DFT results

crystal & symmetry & system & measured & method & volume [Å³/atom] \\
\hline
hexagonal Rh$_{3}$Al$_{5}$ & P$\bar{6}$m2, no. 187 & - & - & r²SCAN & 14.5 \\
monoclinic NbRh & P2/m, no. 10 & - & NbRh (P4/mmm): volume 15.38 Å³/atom (diffraction) & r2SCAN+D3(BJ) & 15.4 \\
orthorhombic Ta$_{4}$Mo$_{3}$Ir & Pmmm, no. 47 & - & - & r²SCAN & 16.4 \\
cubic Sc$_{3}$SbTe$_{3}$ & I4$_{1}$32, no. 214 & - & - & r²SCAN & 29.0 \\
monoclinic Sn$_{2}$TiPtSe$_{8}$ & P2/m, no. 10 & at 2 GPa & - & r2SCAN+rVV10 & 22.8 \\
VW2CN2 & C2 & at 5 GPa & - & r²SCAN & 9.6 \\
cubic MnRhPtGa & F$\bar{4}$3m, no. 216 & - & - & PET-OMat-S (machine-learned potential) & 14.5 \\
Tl2AgHgCl6 & C2/m & - & - & r2SCAN+rVV10 & 27.5 \\